Ca2Bi2O7 (Imma), (110) surface, ending in half a plane of O over O and 2 O, from the bulk band edges by HSE06 → surface ionisation energy 7.96 eV
Ca2Sb2O2Se3(100) surface (C2/m, No. 12), terminated by half a plane of Se over Ca, from the bulk band edges by HSE06 → surface ionisation energy 4.23 eV
CaTlSCl (R3m, No. 160), two-dimensional (2D) nanosheet, 1L by optB88-vdW (remark: doubtful) → surface ionisation energy 7.26 eV
Cu3VSe4 (P-43m), (100) surface by r2SCAN → surface ionisation energy 4.50 eV
In4S3Se3 (Pm, No. 6), two-dimensional (2D) nanosheet, 1L by r2SCAN+D3(BJ) (remark: doubtful) → surface ionisation energy 5.21 eV
AgTlI2 (silver thallium iodide) (I4/mcm, No. 140), (101) surface, d_slab = 11.1 Å by sX-LDA → surface ionisation energy 6.32 eV
CuGaTeS(010) surface (Cc, No. 9), terminated by Ga over TeS, from the bulk band edges by HSE06 → surface ionisation energy 5.47 eV
KHgSbS3(111) surface (C2/c, No. 15), terminated by S over Hg, from the bulk band edges by HSE06 → surface ionisation energy 5.24 eV
Sr2Ca2P2O(101) surface (I4/mmm, No. 139), terminated by CaO over Sr, from the bulk band edges by r2SCAN → surface ionisation energy 2.57 eV
Ir4Ge5 (iridium germanide) (P-4c2, No. 116), (100) surface, terminated by Ge over Ge and Ge, from the bulk band edges by HSE06 → surface ionisation energy 4.61 eV
Ba2Ge (Pnma), (100) surface, ending in Ba over Ba and 2 Ge, from the bulk band edges by r2SCAN (remark: The ionisation energy lies outside the usual range, so it may be wrong) → surface ionisation energy 1.78 eV
3R beta-CuSCN(11-20) surface by r2SCAN → surface ionisation energy 5.05 eV; vs experiment: CuSCN (3-layer polytype, R3m): surface ionisation energy = 5.72 eV (film, nanostructure, synchrotron photoemission)
GeO2(111) surface (Pa-3, No. 205) by r2SCAN → surface ionisation energy 7.65 eV
In4Se3S(010) surface (Pmn21, No. 31), terminated by 2 In over 2 Se, from the bulk band edges by HSE06 → surface ionisation energy 5.15 eV
SrZrN2 (R-3m), (10-17) surface, ending in half a plane of Sr over N, from the bulk band edges by HSE06 → surface ionisation energy 2.70 eV
SrHfO3 (strontium hafnium oxide) (Cmcm, No. 63), (001) surface, terminated by O over Hf2O2, from the bulk band edges by HSE06 → surface ionisation energy 6.55 eV
KHC2O4(10-2) surface (P21/c, No. 14), terminated by O over C, from the bulk band edges by r2SCAN+rVV10 → surface ionisation energy 6.62 eV
double perovskite Ba2InTaO6(100) surface, terminated by O over 2 Ba, from the bulk band edges by r2SCAN → surface ionisation energy 4.21 eV
BaMgBiF (barium magnesium bismuth fluoride) (P4/nmm, No. 129), (102) surface, terminated by MgF over Bi, from the bulk band edges by r2SCAN+rVV10 → surface ionisation energy 3.73 eV
BaAu2SiTe4(011) surface (I222, No. 23), terminated by half a plane of Ba over Te, from the bulk band edges by HSE06 → surface ionisation energy 3.64 eV
HfSn2GeO8(010) surface (Cmmm, No. 65), d_slab = 10.0 Å by HISS+SOC → surface ionisation energy 9.08 eV
In4P3As(11-20) surface (R3m, No. 160), d_slab = 6.3 Å by PBEsol → surface ionisation energy 5.14 eV
CsAlH2 (cesium aluminum hydride) (Cmcm, No. 63), (100) surface, d_slab = 14.8 Å by LDA → surface ionisation energy 2.49 eV
Te2O3F2 (P-1, No. 2), two-dimensional (2D) nanosheet, 1L by rVV10 → surface ionisation energy 7.53 eV